sodium magnesium tin sulfide (Na2MgSnS4) (P2/m) was studied in r2SCAN+rVV10, where its net magnetization equals 0.00 μB/atom.
Within DFT (PBEsol), potassium tin antimonide (KSnSb) (P63mc) is found to have a C33 of 31.61 GPa, a C44 of 13.54 GPa, a polycrystalline Poisson's ratio ν (Hill average) of 0.257, a vL (polycrystal) of 3.080 km/s, a shear sound speed (polycrystalline) of 1.762 km/s and an elastic Debye temperature θD of 176.8 K.
Within DFT (PBE), terbium iron boride (Tb2FeB2) (Cmc21) is found to have a volume of 16.4 A^3/atom.
Within r2SCAN+rVV10, TiGeTe4 (Cmc21) is found to have a me* of 0.63 m_e.
Within DFT (PBE), LaLuS3 (Cmcm) is found to have a density ρ of 5.73 g/cm³ and a cohesive energy per atom of 5.65 eV atom⁻¹.
Ba2ZnSi3 (Fmmm) was studied in DFT (r2SCAN), where its net magnetization equals 0.00 μB/atom.
thorium platinum silicide (ThPtSi) (P63/mmc) was studied in DFT (r2SCAN), where its formation energy from the elements equals -1.25 eV atom⁻¹.
LiNiMn2O6 (C2/m) was studied in DFT (r2SCAN), where its formation energy from the elements equals -1.83 eV atom⁻¹.
Within DFT (PBEsol), antifluorite Mg2Sn (-1% biaxial strain in the (001) plane) is found to have a lowest zone-centre optic mode frequency (negative when imaginary) of 194.4 cm⁻¹.
Within DFT (r2SCAN), strontium palladium phosphide (Sr2Pd4P3) (I-4m2) is found to have a net magnetization of 0.00 μB/atom.
Within mBJ, zinc-blende Si0.5Ge0.5 (at 1 GPa) is found to have a reciprocal of the direction-averaged inverse hole effective mass of 0.192 m_e.
lithium aluminum hydride (LiAl2H) (P4/nmm) was studied in DFT (r2SCAN), where its formation energy from the elements equals -0.10 eV atom⁻¹.
Sr2HgO2I2 (C2/m) was studied in G0W0 with spin-orbit coupling, where its computed bandgap energy equals 4.71 eV.
TiWRuAg (P4mm) was studied in DFT (r2SCAN), where its volume equals 15.9 A^3/atom.
In experiments on WIr (Pmma), a = 4.452, b = 2.76, c = 4.811 Å (on the paper's own axes). Within DFT (PBEsol), B19 WIr (Pmma) is found to have an a-axis length of 4.445 Å, a unit-cell parameter b of 2.759 Å, a lattice parameter c of 4.810 Å, a density ρ of 21.17 g/cm³ and a ⟨dNN⟩ of 2.714 Å.
Experimentally, unstrained BaSe (Fm-3m) has a bulk modulus of 41.5 GPa. Within DFT (PBEsol), rock-salt BaSe (Fm-3m) (+2% biaxial strain in the (001) plane) is found to have a bulk modulus B of 34 GPa.